When MgTe (P63mc) is measured, the volume is 33.00 Å³/atom (diffraction). MgTe in F-43m was studied in SCAN, where its V/N equals 34 A^3/atom.
InGaS3 in Cmc21 was studied in r2SCAN+rVV10, where its V/N equals 22 A^3/atom.
In the lab, C24H12Br2O6 (P-1) shows a volume of 11.56 Å³/atom (200 K, diffraction). Within r2SCAN+rVV10, C24H12Br2O6 in P-1 is found to have a V/N of 11 A^3/atom.
FeMnSc2Si2C in Cm, No. 8 was studied in DFT-r2SCAN, where its V/N equals 14 A^3/atom.
CuSrSe2 in Cmcm, No. 63 (+1.2% biaxial strain in the (001) plane) was studied in DFT-PBEsol, where its V/N equals 26 A^3/atom.
Within DFT-r2SCAN, Hf2ON2 in C2/c, No. 15 is found to have a V/N of 13 A^3/atom.
C2H20CdN6O12S2 in P-1, No. 2 was studied in r2SCAN+rVV10, where its V/N equals 9 A^3/atom.
Within DFT-r2SCAN, Ag3NiTi8 in P4/mmm, No. 123 is found to have a V/N of 16 A^3/atom.
Within r2SCAN+rVV10, C12H10CoN4O6V2 in P-1, No. 2 is found to have a V/N of 10 A^3/atom.
Within DFT-r2SCAN, TiRh3Ga2 in Cmmm is found to have a V/N of 14 A^3/atom.
Ag2Y3 in Cmmm, No. 65 was studied in SOGGA, where its V/N equals 25 A^3/atom.
Mg2SbAs3 in C2 was studied in DFT-r2SCAN, where its V/N equals 26 A^3/atom.
CaZn2Al6 in P4/mmm was studied in DFT-r2SCAN, where its V/N equals 18 A^3/atom.
As measured, HfO2 (P21/c) has a volume of 11.53 Å³/atom (diffraction). Within DFT-r2SCAN, HfO2 in Pca21 is found to have a V/N of 11 A^3/atom.
GaIn3Mg4 in P4/mmm, No. 123 was studied in PET-OMat-S (machine-learned potential), where its V/N equals 22 A^3/atom.
NiGeO2 in P1 was studied in r2SCAN+U, where its V/N equals 13 A^3/atom.
LiYSrSe3 in Cmcm, No. 63 was studied in DFT-HSE06, where its V/N equals 25 A^3/atom.
Within r2SCAN+rVV10, Sr6Bi2SbI3 in C2/m is found to have a V/N of 40 A^3/atom.
Within DFT (LDA), InBiNa2Se4 in P2/m, No. 10 is found to have a V/N of 24 A^3/atom.
Within SevenNet-0 (machine-learned potential), SnSi3 in Cm, No. 8 (-1.5% biaxial strain in the (001) plane) is found to have a V/N of 23 A^3/atom.
As measured, NbTe2 (C2/m) has a volume of 26.20 Å³/atom (diffraction). Within rVV10, NbTe2 in R3m, No. 160 is found to have a V/N of 28 A^3/atom.
Nb2O3 in C2/c, No. 15 was studied in DFT-r2SCAN, where its V/N equals 11 A^3/atom.
MoK3F6 in Fm-3m, No. 225 was studied in r2SCAN+U, where its V/N equals 18 A^3/atom.
In7P2As2Sb3 in R3m, No. 160 (-1.2% uniaxial strain along [0001]) was studied in DFT-HSE06, where its V/N equals 30 A^3/atom.